Simulation summary

Ca2ZnN2 (I4/mmm) by an optimally tuned hybrid (PBE-based, with a spin-orbit correction) => theoretical difference between the minimum direct gap and the fundamental gap with the optimally tuned hybrid functional 0.31 eV
Li2AlReO6 (R3) by HSE06 => theoretical minimum direct band gap 3.52 eV, theoretical electronic band gap E_g with SOC included 3.31 eV
ordered Sc0.5Al0.5N (P-4m2), -1.6% biaxial strain in the (001) plane by PET-MAD-S 1.6+D3(BJ) (machine-learned potential) (remark: without LO-TO splitting) => highest-frequency Γ mode without LO–TO splitting 711 cm-1
δ-HAlO2 (Pmn21), +3% biaxial strain in the (001) plane by r²SCAN+rVV10 (remark: doubtful) => m_h* (harmonic average over directions) 1.863 mₑ
Mg2Si (Fm-3m), +3% uniaxial strain along [111] by RPBE => theoretical E_g^dir 1.529 eV; vs measured: unstrained Mg2Si (Fm-3m): smallest direct gap 2.17 eV (roughly, at 77 K, by reflectivity)
tetragonal PTO, at 10 GPa by PET-OMAD-S (machine-learned potential) => Voigt–Reuss–Hill shear modulus 78.89 GPa, modulus of elasticity (Hill average) 207.1 GPa, elastic stiffness coefficient c11 346.9 GPa, elastic stiffness coefficient c12 143.4 GPa, elastic stiffness coefficient c13 129.3 GPa, elastic stiffness coefficient c33 214.6 GPa; vs measured: PbTiO3 (P4mm) at ambient pressure: Young's modulus 81 GPa (298 K), C11 235 GPa (single crystal, Brillouin scattering), C13 99 GPa (single crystal, Brillouin scattering), C33 70 GPa (single crystal, Brillouin scattering); PbTiO3 (tetragonal, P4mm) at ambient pressure: C12 90 GPa
V2Cu3F12 (P-1) by r²SCAN+U => enthalpy of formation -2.4 eV/atom
GaScHgI6 (P312) by r²SCAN+rVV10 => magnetization M 0.0 μB/atom